{"formula": "S (P212121, 72 atoms per cell, diffraction)", "source": "experimental", "cell volume V [Å³]": 1840}
{"formula": "C8H7Co2O6P (Cc, 96 atoms per cell, 293 K, diffraction)", "source": "experimental", "cell volume V [Å³]": 953}
{"formula": "KZnCO3F (P-6c2, Z = 2, 293 K, diffraction)", "source": "experimental", "cell volume V [Å³]": 182}
{"formula": "ThNiSn (F-43m, Z = 4, diffraction)", "source": "experimental", "cell volume V [Å³]": 280}
{"formula": "Nb (Im-3m, 2 atoms per cell)", "source": "experimental", "cell volume V [Å³]": 36}
{"formula": "ScFe2Si2 (Pbcm, 20 atoms per cell, diffraction)", "source": "experimental", "cell volume V [Å³]": 269}
{"formula": "SrSiN2 (P21/c, 16 atoms per cell, diffraction)", "source": "experimental", "cell volume V [Å³]": 221}
{"formula": "LaRu2 (Fd-3m, Z = 8, diffraction)", "source": "experimental", "cell volume V [Å³]": 468}
{"formula": "Ba3YRu2O9 (P63/mmc, Z = 2, powder, 3.5 K, neutron Rietveld)", "source": "experimental", "cell volume V [Å³]": 430}
{"formula": "Hf2Pd (I4/mmm, Z = 2, X-ray powder diffraction)", "source": "experimental", "cell volume V [Å³]": 117}
{"formula": "Tc5Si3 (W5Si3 type, I4/mcm, Z = 4)", "source": "experimental", "cell volume V [Å³]": 429}
{"formula": "CaCO3 (calcite I, R-3c, hexagonal axes, Z = 6, 300 K, hexagonal setting, energy-dispersive powder XRD)", "source": "experimental", "cell volume V [Å³]": 368}
{"formula": "Eu8C4I9N7 (P3m1, 28 atoms per cell, 293 K, diffraction)", "source": "experimental", "cell volume V [Å³]": 759}
{"formula": "BaMn3P3O12 (Imma, Z = 4, 296 K, diffraction)", "source": "experimental", "cell volume V [Å³]": 969}
{"formula": "Cs2ReCl6 (K2PtCl6 type, Fm-3m, Z = 4)", "source": "experimental", "cell volume V [Å³]": 1080}
{"formula": "AlInCl4 (Pnma, Z = 4, 298 K, diffraction)", "source": "experimental", "cell volume V [Å³]": 715}